| Compound | Space group | Case | Theory | Remark | Result | lab value |
|---|---|---|---|---|---|---|
| intermetallic Pd₃In | Pm3̄m, #221 | - | r²SCAN | - | phonon energy below which half of the resistivity at 77 K lies 12 meV | - |
| WRh2Al | I4/mmm | - | MACE-MPA-0 (machine-learned potential) | - | bulk modulus 244 GPa | - |
| ordered AgGa₀.₅Al₀.₅Te₂ | I4̄, #82 | (101) surface plane, Te-terminated, with Al beneath, from the bulk band edges | r2SCAN+rVV10 | - | surface electron affinity 4.12 eV | - |
| monoclinic InTaO₄ | - | - | the Bethe-Salpeter equation (on r2SCAN's bands) | - | binding energy of the lowest singlet exciton by the Bethe-Salpeter equation 0.730 eV; height of the first bright exciton above the lowest singlet 92 meV; separation of the lowest singlet from the first that isn't dark 92 meV; total oscillator strength of the first bright exciton 0.23 per nm³; best-polarised oscillator strength of the first bright exciton 0.7 per nm³; height of the lowest singlet exciton above the lowest triplet 141.7 meV | - |
| francium potassium manganese fluoride FrKMnF₅ | Pmmm, #47 | applied [001]–[100] shear of +5.4% | r²SCAN | - | largest spin moment on one atom 3.408 μB; energy relative to the unstrained cell 2.821 meV/atom; shear stress 0.856 GPa | - |
| WₓV₁₋ₓS₂ (x = 0.65) | R3m, #160 | disordered solid solution | r2SCAN+rVV10 | - | mean sizes of spin moments in atomic spheres (V) 0.56 μB | - |
| Sc4InC2Sb | P-6m2 | - | r²SCAN | - | resistivity times mean free path along worst axis 631 ×10⁻¹⁶ Ω m² | - |
| Ca2Ir2GaAl | Ibam | - | r²SCAN | - | electrons per atom (filled shells, Al 3p) 2.1; band centre from the Fermi level (filled shells, Al 3p) -3.91 eV | - |
| indium gallium selenide InGaSe₃ | Cmc2₁, #36 | - | r2SCAN+SOC | - | valence spin splitting 73 meV; conduction spin splitting 0.00 meV; conduction spin splitting coefficient α 0.10 eV Å | - |
| holmium osmium silicide Ho₃Os₄Si₁₃ | Pm3̄n, #223 | - | r²SCAN | - | states at the Fermi level per eV per atom of its element (Ho 5d) 0.29; states at the Fermi level per eV per atom of its element (Os 5d) 0.31; states at the Fermi level per eV per atom of its element (Si 3p) 0.21 | - |
| MnNi12Zn3 | P4/mmm | - | r²SCAN | - | electrons per atom (filled shells, Mn 3d) 5.7; band centre from the Fermi level (filled shells, Mn 3d) -2.61 eV; electrons per atom (filled shells, Ni 3d) 8.9; band centre from the Fermi level (filled shells, Ni 3d) -1.94 eV; electrons per atom (filled shells, Zn 3d) 10; band centre from the Fermi level (filled shells, Zn 3d) -7.29 eV | - |
| orthorhombic TiPd martensite | - | - | HSE06 | - | lattice constant a 4.522 Å; lattice constant b 2.827 Å; lattice constant c 4.867 Å | a = 4.55 Å (powder, X-ray diffraction, on the paper's own axes) |
| ordered NiGe₀.₂₅Si₀.₇₅ | P2₁/m, #11 | - | r²SCAN | - | plasma frequency 5.22 eV; rms Fermi velocity 7.06 ×10⁵ m/s; resistivity times mean free path 13.2 ×10⁻¹⁶ Ω m²; lowest plasma frequency 4.65 eV; highest plasma frequency 5.59 eV; resistivity times mean free path along best axis 10.9 ×10⁻¹⁶ Ω m² | - |
| SbGaO2S | P4mm | - | r²SCAN | - | volume 15.5 Å³/atom | - |
| intermetallic Ir₄AgCu | Amm2, #38 | ε_[010] = +1.2%, uniaxial | LDA | - | density of states within about 0.2 eV of the Fermi level 1.295 states/eV per atom | - |
| NaHF₂ (011̄2) [R3̄m]/ZrO₂ (100) [Pca2₁] stack | - | - | r2SCAN+rVV10 with HSE06 band edges | - | valence offset (film less substrate) -3.82 eV; conduction offset (film less substrate) 0.0947 eV | - |
| manganese vanadium selenide MnV₄Se₈ | F4̄3m, #216 | - | r²SCAN | - | site moments (Mn) 4.08 μB; site moments (V) 1.64 μB | - |
| lanthanum cobalt germanide LaCoGe₃ | I4mm, #107 | (100) surface plane, slab thickness = 6.5 Å | HSE03 | doubtful: it includes the strain energy of another functional's geometry | surface energy 1.10 J/m2 | - |
| BaSr₂Y₂Cu₂PtO₁₀ | Cm, #8 | - | r2SCAN+U | - | Curie Weiss temperature -12 K | - |
| yttrium phosphide YP₇ | P2₁/c, #14 | electron transport | r2SCAN+SOC | The undoped crystal's own electrons and holes change the coefficient by 10 μV/K or more up to 10¹⁸ per cm³ at 600 K and up to 10¹⁹ at 900 K, and the second set's often at heavier doping and lower temperature too. Those values hang on the gap, and on giving electrons and holes the same relaxation time. r2SCAN usually makes a gap too narrow. HSE06 gives these bands a gap of 1.14 eV | Seebeck coefficient at 900 K (doping 1e+18 per cm³) -189 μV/K; Seebeck coefficient at 900 K (doping 1e+19 per cm³) -423 μV/K; Seebeck coefficient at 900 K (doping 1e+20 per cm³) -285 μV/K; Seebeck coefficient at 900 K (doping 1e+21 per cm³) -104 μV/K | - |
| ordered Sr₀.₅Ca₀.₅SnS₂ | P2/m, #10 | - | r2SCAN+rVV10 | - | elastic constant (C44) 47.3 GPa; elastic constant (C55) 47.5 GPa; elastic constant (C66) 33.9 GPa; elastic constant (C15) -17.4 GPa; elastic constant (C25) 17.6 GPa; elastic constant (C35) 0.0 GPa | - |
| Rb3La2SmS6 | C2/m | - | HSE06 | 4f levels left out | calculated band gap 3.37 eV | - |
| SrRh5As2 | Immm | - | r2SCAN, Reuss's bound at 300 K | - | Reuss bulk modulus at 300 K by r2SCAN 143.4 GPa | - |
| intermetallic Hf₂TaRh | P4/mmm, #123 | - | r²SCAN | - | width of hyperbolic range 0.00 eV; mean interband ε2 from 800 to 2500 nm 48 | - |